Within r2SCAN+rVV10, R3m NiS(02-21) on F-43m ZnS(110) is found to have a shortest distance across of 2.30 Å and an interface dipole of 0.02 eV.
Within DFT-r2SCAN, the Mn-Co-Al compound MnCo2Al4 (R-3m, no. 166) is found to have a shear modulus of 91 GPa and a Young's modulus of 226 GPa.
K2NiF4-type Ca2GeO4 (I4/mmm, no. 139) (biaxially strained by +0.75% in the (001) plane) was studied in DFT-PBEsol, where its calculated band gap equals 3.16 eV.
BaPtAuBiSb (P21/m) was studied in r2SCAN+rVV10, where its unscreened plasma energy of free electrons equals 4.00 eV, its least unscreened plasma energy over polarisations equals 3.11 eV, its lowest plasmon equals 11.84 eV, its plasmonic quality −ε1/ε2 at 633 nm equals 0.18, its sunlight absorbed by an opaque piece equals 45 % and its daylight through a 10 nm film equals 36 %.
Within DFT-r2SCAN, the (100) surface plane of vanadium sulfide V5S4 (I4/m, no. 87) is found to have an adsorption energy of whole N2 in r2SCAN of -0.73 eV.
GaPaBr6 (C2/m) was studied in r2SCAN+rVV10 shifted to the HSE06 gap, where its refractive index at long wavelengths equals 2.08, its electronic permittivity equals 4.32, its refractive index at 589 nm equals 2.22, its birefringence at long wavelengths equals 0.162, its birefringence at 589 nm equals 0.246 and its onset of direct absorption at 1 per μm equals 2.78 eV.
Within DFT-PBEsol, MoTaCN (P-3m1, no. 164) is found to have a lowest optical phonon at the zone centre (negative if imaginary) of 106.9 cm⁻¹, a resistivity from phonons at 300 K (in the basal plane) of 24.95 μΩ cm, a resistivity from phonons at 300 K (along c) of 26.85 μΩ cm, an electron-phonon coupling constant λ of 0.250 and an electrons' mean free path at 300 K of 10.81 nm.
Within DFT-r2SCAN, Ga2Cu2Li4Rb4Se5S3 (C2, no. 5) is found to have an energy of formation of -1.17 eV per atom.
the La-Ru-Zn compound La3Ru2Zn9 (Immm, no. 71) was studied in DFT-r2SCAN, where its electrons per atom (filled shells, La 5d) equals 2.9, its band centre from the Fermi level (filled shells, La 5d) equals -2.32 eV, its electrons per atom (filled shells, La 4f) equals 0.2, its band centre from the Fermi level (filled shells, La 4f) equals -1.45 eV, its electrons per atom (filled shells, Ru 4d) equals 7.8 and its band centre from the Fermi level (filled shells, Ru 4d) equals -1.95 eV.
The (100) surface of SnGe (P21) (12.6 Å film, hydrogen-capped) was studied in r2SCAN+D3(BJ)-ATM, where its surface energy relative to the bulk and H2 molecules equals 0.546 J/m².
Within DFT-r2SCAN, the Rh-Zn-Ga compound Rh2ZnGa (P4/mmm, no. 123) is found to have a reflectance (450 nm) of 50 %, a reflectance (550 nm) of 50 %, a reflectance (633 nm) of 48 % and a reflectance (650 nm) of 49 %.
Within r2SCAN+rVV10, Sr2IBrF2 (P4mm) is found to have an electron density of states mass of 0.56 m_e, an effective density of conduction states at 300 K of 1e+19 per cm³, a distance to the next conduction band of 0.06 eV, a hole mass of 1.7 m_e, a hole density of states mass of 7.9 m_e and an effective density of valence states at 300 K of 5.6e+20 per cm³.
Within HSE06 + spin-orbit coupling, negative charge carriers (e⁻) in strontium copper oxide Sr2Cu2O5 (Pbam, no. 55) is found to have a highest power factor over relaxation time (with a coefficient of at least 100 microvolt per K, 300 K) of 6.9 ×10¹⁰ W/(m K² s).
Within r2SCAN+rVV10, 2H-VS2 (P63/mmc, no. 194) is found to have a mean Bader charge (V) of 1.51 e and a mean Bader charge (S) of -0.76 e.
the niobium arsenide NbAs (I41md, no. 109) was studied in N12, where its lowest optical phonon at the zone centre (negative if imaginary) equals 153.1 cm⁻¹.
Within DFT-r2SCAN, ZrSiO4 (I41/amd, no. 141) is found to have an elastic constant C33 of 480 GPa, an elastic constant C44 of 110 GPa and an elastic constant C66 of 49.0 GPa. Experimentally, it has a C33 of 489.6 GPa (zircon), a C44 of 113.6 GPa (ultrasonic pulse superposition and phase comparison) and a C66 of 48.3 GPa (zircon, single crystal, 298 K, nonmetamict).